DFT results

HSE06 hybrid DFT predicts that SrRuZnH6 (space group R3m) has a calculated direct band gap of 3.55 eV.

rev-vdW-DF2 gives RbC8I (space group Pm) a magnetic moment per atom of 0.0 μB per atom.

derived from G₀W₀@r2SCAN gives CaSnS2 (space group No. 129) (start: r²SCAN) a calculated absolute difference between the G0W0 band gap and 0.8 eV of 0.04 eV.

r2SCAN+rVV10 fit to orders predicts that GaCrTe3 (space group No. 160) (transition: Néel) has a Weiss temperature θ from a fit to spin-configuration energies of 391 K and a spin-wave bandwidth (total-energy mapping method) of 102 meV.

PBE+D3(BJ) gives a two-dimensional crystal of InSb3Te6 (space group No. 8) (2 layers) a cleaving energy of 0.5 J/m².

r2SCAN meta-GGA gives Na2LaBiO4 (space group No. 13) a calculated band gap of 2.9 eV.

PBE+D3 gives magnesite (MgCO3) (space group R-3c) (+1% biaxial strain in the (0001) plane) a volume of 10 Å3/atom. Experiment gives unstrained MgCO3 (R-3c) a volume of 9.32 Å³/atom (diffraction).

r2SCAN meta-GGA gives Li3AgO2 (space group No. 72) a density of 4.26 g/cc, a ΔE vs. competing phases of 86 meV atom⁻¹ and an E_coh per atom of 3.68 eV/atom.

WC predicts that MoAl5 (space group P6322) has a volume of 15 Å3/atom. Measurements on it find a volume of 15.43 Å³/atom (diffraction).

r2SCAN meta-GGA gives KAu2Zn3 (space group No. 191) a volume of 20 Å3/atom.

GFN1-xTB (tight binding) predicts that W2Mo2S7Se (space group No. 8) (+2.4% biaxial strain in the (100) plane, other dimensions held) has a hole effective mass (harmonic mean over directions) of 1.126 m_e.

DFT (PBE) gives Y5Ru4C8I2 (space group No. 12) a volume of 18 Å3/atom.

DFT (PBE) gives kotulskite (PdTe) (space group P63/mmc) (at 3 GPa) (remark: without LO-TO splitting) a highest-frequency Γ mode without LO–TO splitting of 180 1/cm.

DFT (PBEsol) gives rhombohedral Sb an a of 4.320 Å, a unit-cell edge length c of 11.07 Å, a density of 6.782 g/cc, an average nearest-neighbor distance ⟨dNN⟩ of 2.926 Å, a shortest Sb–neighbor distance in the first coordination shell of 2.926 Å and a maximum first-shell bond length around antimony of 2.926 Å. In the lab, Sb (R-3m) shows a = 4.307, c = 11.273 Å (rhombohedral, hexagonal axes) and a density of 6.6 g/cm³ (rhombohedral).

r2SCAN+rVV10 gives Mg2PdIn2 (space group No. 139) a formation energy of -0.4 eV/atom.

DFT (PBEsol) gives TiMoN (space group No. 156) (on the lattice of TiMoC) an electronic density of states near the Fermi level (within about 0.2 eV) of 0.436 states/eV per atom, an avg. Fermi velocity vF of 4.823 10⁵ m/s, a direction-averaged Drude plasma frequency of 4.970 eV, a Drude plasma frequency for light polarized in the basal plane of 4.853 eV, a Drude ħω_p (c-axis component) of 5.195 eV and an orientation-averaged ρλ product of 10.64 10⁻¹⁶ Ω m².

WC predicts that TaVN (space group No. 129) has a formation energy of -1.0 eV/atom.

r2SCAN meta-GGA predicts that Rh2CdPb2 (space group No. 127) has a density of 12.31 g/cc, an E_coh per atom of 3.58 eV/atom and a density of states at the Fermi level of 0.53 per eV per atom.

DFT (PBE) gives FeO(OH) (space group No. 33) a maximum local moment m_max of 3.20 μB, a spontaneous magnetization of 0.00 T and a magnetic energy difference ΔE = E_other − EFM (lowest-energy other order) of -607 meV per magnetic atom. In experiments on FeO(OH) (α (goethite), Pnma), the ordered moment is 4 μB (for Fe). In experiments on FeO(OH) (goethite, Pnma), the saturation magnetisation is 0.0025 T (weak parasitic ferromagnetism, approximate).

r2SCAN+rVV10 predicts that Rb2Po2O5 (space group No. 119) has a density of 6.17 g/cc and an E_coh per atom of 3.58 eV/atom.

vdW-DF-cx predicts that TmOBr (space group P4/nmm) has a volume of 19 Å3/atom.

Stillinger-Weber (force field) predicts that zinc-blende ZnSe (space group F-43m) (+2.4% biaxial strain in the (001) plane, other dimensions held) has a strain-induced change in total energy of 11.70 meV atom⁻¹ and a direction-averaged in-plane stress σip (positive for tension) of 3.393 GPa.

r2SCAN meta-GGA predicts that BaPtO3 (space group P63/mmc) has a relative mass loss Δm/m0 for the first O2 release step of 3.2 %.

HSE06@PBE gives GaAlN2 (space group R-3m) a calculated band gap of 3.6 eV.